tetragonal La<sub>5</sub>As<sub>4</sub>Br [I4/m, no. 87] was studied in r²SCAN+rVV10, where its DOS(E<sub>F</sub>) equals 0.35 per eV per atom.
Within r²SCAN+D3, Zr13Te18 [P-31m] is found to have an exfoliation energy of 27.6 meV/Å^2 and an exfoliation energy E<sub>exf</sub> (dispersion term omitted) of 7.4 meV/Å^2.
Within r2SCAN, the tetragonal Nb-Ni compound Nb<sub>2</sub>Ni(301) surface [I4/mcm, no. 140] (NSP calculation) is found to have a work function of 3.87 eV.
orthorhombic calcium nickel silicide (CaNiSi<sub>2</sub>) [Cmcm, no. 63] was studied in r2SCAN, where its v<sub>F</sub>,rms equals 0.65 ×10⁶ m/s, its Allen–Dynes logarithmically averaged phonon energy equals 20 meV, its α²F(ω)/ω-weighted RMS phonon energy equals 25 meV, its product λ⟨ω²⟩ of electron-phonon coupling strength and mean-square phonon energy equals 270 meV², its energy below which phonons contribute 50% of the EPC constant λ equals 20 meV and its maximum phonon energy equals 53 meV.
Within r2SCAN, hexagonal Ca-Pd-In-Sn compound Ca<sub>3</sub>PdIn<sub>3</sub>Sn<sub>2</sub> [P-62m, no. 189] is found to have an ε<sub>2</sub>^inter(3 eV) of 12 and an ε<sub>2</sub>^inter(5 eV) of 5.5.
A cesium vacancy (VCs) in orthorhombic Cs(NH<sub>3</sub>)NH<sub>2</sub> [Pnma, no. 62] was studied in r²SCAN with HSE06 band edges (remark: further charges may be stable), where its ZPL (e⁻ capture at q = 0) equals 2.28 eV, its Franck-Condon shift d<sub>FC</sub> for capture of an electron by a center of charge 0 equals 1.11 eV, its average vibrational quantum for electron capture by a centre of charge 0 equals 79 meV, its classical barrier for nonradiative electron capture in the 0 charge state equals 0.30 eV, its PL peak position for radiative electron capture by the 0 charge state equals 1.17 eV and its PL band width W(300 K) for electron capture by the 0 state equals 0.73 eV.
Within r2SCAN, orthorhombic Ca-Ni-Zn compound Ca<sub>2</sub>Ni<sub>5</sub>Zn<sub>5</sub> [Pmmm, no. 47] is found to have a number of 3d electrons per nickel atom in filled states of 9.1, an E<sub>F</sub>-referenced center of mass of the occupied Ni 3d partial DOS of -1.63 eV, a number of 3d electrons per zinc atom in filled states of 10 and an E<sub>F</sub>-referenced center of mass of the occupied Zn 3d partial DOS of -7.48 eV.
Within r²SCAN+rVV10, monoclinic strontium magnesium antimonide (Sr<sub>2</sub>Mg<sub>2</sub>Sb<sub>3</sub>) [C2/m, no. 12] (evaluated at temperature T = 300 K) is found to have a lattice contribution to the thermal conductivity of 2.2 W m-1 K-1, a lattice thermal conductivity κ<sub>pure</sub> of isotopically pure material of 2.2 W m-1 K-1, a lattice thermal conductivity at a grain size of 100 nm of 1.6 W m-1 K-1, a thermal diffusivity α (lattice only) of 1.7 mm²/s, a volumetric heat capacity at constant volume of 1.28 MJ/(m³ K) and an anharmonic linewidth/frequency (heat-capacity-weighted, %) of 1.3.
Within r2SCAN, orthorhombic titanium gallium germanide (Ti<sub>12</sub>Ga<sub>3</sub>Ge) [Pmmm, no. 47] is found to have a Bader volume averaged over Ti sites of 13.8 Å³, a Bader volume averaged over Ga sites of 23.2 Å³ and a Bader volume averaged over Ge sites of 24.1 Å³.
Within r²SCAN+rVV10, Ca3MgP [P21/m] is found to have a single-crystal elastic constant C46 of -0.9 GPa.
Within HSE06, Pb on Tl's site in Tl3Cu3Ta2S8 [C2] (site 4c at 0.18 0.51 0.21) is found to have an E(1+/0) - E<sub>VBM</sub> of 2.17 eV, an E<sub>CBM</sub> - E(1+/0) of 0.45 eV, an E(0/1-) - E<sub>VBM</sub> of 2.24 eV and an E<sub>CBM</sub> - E(0/1-) of 0.37 eV.
orthorhombic sodium silicide (NaSi<sub>6</sub>) [Cmcm, no. 63] was studied in r2SCAN, where its K<sub>0</sub> equals 82 GPa. Experimentally, NaSi6 (Cmcm) has a bulk modulus of 87 GPa (powder, synchrotron X-ray diffraction in a diamond anvil cell).
rhombohedral Lu<sub>2</sub>C<sub>3</sub>N<sub>6</sub> [R32, no. 155] was studied in r²SCAN+SOC, where its heat of formation equals -0.90 eV atom⁻¹.
CaMnCoGe2 [I-4m2] was studied in r²SCAN + SOC, where its orbital magnetic moment of cobalt with spins along c equals 0.066 μ_B and its orbital moment of Co for a-axis magnetisation equals 0.059 μ_B.
Within r2SCAN, rhombohedral cerium rhenium boride (Ce<sub>8</sub>Re<sub>13</sub>B<sub>12</sub>) [R-3m, no. 166] is found to have a partial DOS of Ce 5d states at E<sub>F</sub> per eV and Ce atom of 0.41, a partial DOS of Ce 4f states at E<sub>F</sub> per eV and Ce atom of 1.80, a partial DOS of Re 5d states at E<sub>F</sub> per eV and Re atom of 0.61 and a partial DOS of B 2p states at E<sub>F</sub> per eV and B atom of 0.12.
monoclinic neodymium ytterbium sulfide (NdYb<sub>3</sub>S<sub>6</sub>) [P2<sub>1</sub>/m, no. 11] (evaluated at temperature T = 300 K) was studied in r²SCAN+rVV10 (remark: metallic, and in good metals electrons carry most of the heat; the lattice part leaves out scattering by electrons, so may be too high), where its lattice contribution to the thermal conductivity equals 3.4 W m-1 K-1, its lattice thermal conductivity κ<sub>pure</sub> of isotopically pure material equals 3.4 W m-1 K-1, its lattice thermal conductivity at a grain size of 100 nm equals 2.3 W m-1 K-1, its thermal diffusivity α (lattice only) equals 2.0 mm²/s, its volumetric heat capacity at constant volume equals 1.70 MJ/(m³ K) and its anharmonic linewidth/frequency (heat-capacity-weighted, %) equals 1.3.